DFT results

[PET-OMAD-S (machine-learned potential)] 2H-CuYO₂: absolute entropy at 298.15 K = 94.60 J/(mol K)
[GGA-PBEsol] Zn₄Te₃O (P4̄3m): mean linear expansion coefficient α at 300 K = 7.753 ppm/°C, thermodynamic Grüneisen parameter γ_th at 300 K = 0.857, C_P(T = 300 K) = 190.40 J/(mol K), absolute entropy at 298.15 K = 311.28 J/(mol K)
[PBEsol with the coupling to phonons] C15 YbAl₂: γ = 7.69 mJ/(mol K²) [measured: Sommerfeld coefficient 17.01 mJ/(mol K²)]
[PET-OMAD-S (machine-learned potential)] hexagonal-diamond Ge (P63/mmc): absolute entropy at 298.15 K = 33.19 J/(mol K) [measured: Ge (cubic, Fd-3m): standard entropy 31.09 J/(mol K) (298.15 K)]
[PBEsol, harmonic] LaZnIn₃ (I4mm): top-to-bottom frequency ratio of the lowest-lying gap in the PBEsol phonon spectrum (1 when there is no gap) = 1.31, PBEsol zero-point energy = 19.7 meV atom⁻¹, vibrational entropy at 298 K (PBEsol) = 227.5 J/(mol K), harmonic C_v(298 K) from PBEsol = 121.5 J/(mol K)
[PET-OMAD-S (machine-learned potential)] AgCuAl₂ (P2/m): wavenumber of the lowest-lying optical phonon at the Brillouin zone centre (negative if imaginary) = 71.31 cm-1, mean linear expansion coefficient α at 300 K = 21.50 ppm/°C, thermodynamic Grüneisen parameter γ_th at 300 K = 2.766, C_P(T = 300 K) = 97.56 J/(mol K), absolute entropy at 298.15 K = 127.56 J/(mol K)
[GGA-PBEsol] AlN (F-43m): mean linear expansion coefficient α at 300 K = 3.083 ppm/°C, thermodynamic Grüneisen parameter γ_th at 300 K = 0.774, C_P(T = 300 K) = 30.58 J/(mol K), absolute entropy at 298.15 K = 20.62 J/(mol K) [measured: AlN (P63mc): heat capacity 30 J/(mol K) (298 K); AlN (hexagonal, P63mc): standard entropy 20 J/(mol K) (298.15 K); AlN (phase not stated): linear thermal expansion coefficient 5.7 10⁻⁶/K (ceramic, 293 to 1273 K, liquid-phase sintered)]
[GGA-PBEsol] chalcopyrite LiGaSe₂: wavenumber of the lowest-lying optical phonon at the Brillouin zone centre (negative if imaginary) = 66.58 cm-1, relative permittivity ε_r (electronic contribution, averaged over directions) = 5.986, mean linear expansion coefficient α at 300 K = 9.829 ppm/°C, thermodynamic Grüneisen parameter γ_th at 300 K = 0.692, C_P(T = 300 K) = 91.68 J/(mol K), absolute entropy at 298.15 K = 132.00 J/(mol K) [measured: LiGaSe2 (Pna21): heat capacity 96.2 J/(mol K) (295 K, calorimetry)]